| Formula | Space group | System | Method | Remark | Result | measured |
|---|---|---|---|---|---|---|
| Pn-3m Ag2O(110) on Fm-3m AgCl(110) | - | - | r2SCAN+rVV10 with HSE06 band edges | - | valence offset (film less substrate) 0.76 eV; conduction offset (film less substrate) -0.56 eV | - |
| cubic AgSbF$_6$ | Ia$\bar{3}$, no. 206 | oxygen atom occupying a fluorine lattice site (O$_\text{F}$) | r2SCAN with HSE06 band edges | further charges may be stable | unpaired electrons (charge 0) 1; unpaired electrons (charge -1) 0.00 | - |
| Bi2OS2 | P4/nmm | -2.25% biaxial strain in the (001) plane | LDA | - | theoretical band gap 0.91 eV | Bi2OS2 (P4/nmm): optical gap 0.99 eV (from a Tauc plot that assumes a direct transition, at an unstated temperature, by diffuse reflectance, on a powder) |
| rhombohedral Ba$_2$LaSbO$_6$ | R$\bar{3}$, no. 148 | holes | HSE06 + spin-orbit coupling | - | Seebeck coefficient at 900 K (doping 1e+18 per cm³) 884 μV/K; Seebeck coefficient at 900 K (doping 1e+19 per cm³) 685 μV/K; Seebeck coefficient at 900 K (doping 1e+20 per cm³) 487 μV/K; Seebeck coefficient at 900 K (doping 1e+21 per cm³) 290 μV/K | - |
| crystalline IrW on amorphous ZrO2 with 2 O/nm² between them | - | - | r²SCAN | a learned potential made the glass; this method failed its lab check | effective work function 4.457 eV | - |
| monoclinic V$_5$Ru$_6$Si | P2/m, no. 10 | - | r²SCAN | - | plasma frequency 2.02 eV; rms Fermi velocity 1.80 ×10⁵ m/s; resistivity times mean free path 24.3 ×10⁻¹⁶ Ω m²; lowest plasma frequency 1.70 eV; highest plasma frequency 2.26 eV; resistivity times mean free path along best axis 21.1 ×10⁻¹⁶ Ω m² | - |
| monoclinic InSeI | C2/m, no. 12 | - | rVV10 | doubtful: it relaxed to a cell whose proportions differ from the given one's by over 8% | formation energy -0.65 eV per atom | - |
| monoclinic YPuI$_6$ | C2, no. 5 | - | r2SCAN+rVV10 | - | magnetic moment 0.62 μB per atom | - |
| monoclinic LiCdInO$_3$ | P2$_1$/m, no. 11 | - | r²SCAN | - | electron density of states mass 0.29 m_e; effective density of conduction states at 300 K 3.9e+18 per cm³; distance to the next conduction band 2.75 eV; hole mass 1.8 m_e; hole density of states mass 5.7 m_e; effective density of valence states at 300 K 3.5e+20 per cm³ | - |
| R-Nb2O5 | C2/m | - | r²SCAN | - | elastic constant (C46) 1.5 GPa | - |
| hexagonal La$_3$CoGa$_3$Si$_2$ | P$\bar{6}$2m, no. 189 | - | r²SCAN | - | theoretical band gap 0.00 eV | - |
| cubic ZnTe | F$\bar{4}$3m, no. 216 | - | PBEsol | without LO-TO splitting | highest zone-center phonon 181 cm⁻¹ | highest zone-centre phonon 177 cm⁻¹ (zinc blende, single crystal, 300 K, off-resonance Raman) |
| Cu$_2$Zn$_{0.25}$Co$_{0.75}$GeS$_4$ | I$\bar{4}$2m, no. 121 | random alloy | r²SCAN | - | mean sizes of spin moments in atomic spheres (Co) 2.24 μB | - |
| monoclinic LiLa$_2$NbO$_6$ | P2$_1$/c, no. 14 | strained +3% in shear between [001] and [010] | PET-OMAD-S+D3(BJ) (machine-learned potential) | - | lowest optical phonon at the zone centre (negative if imaginary) 76.80 cm⁻¹ | - |
| LaCoSn | P63/mmc | - | r²SCAN | - | formation energy -0.40 eV per atom | - |
| orthorhombic FrPbBi (010) surface | Imm2, no. 44 | 10.8 Å thin film | r²SCAN | - | theoretical smallest direct gap 0.593 eV | - |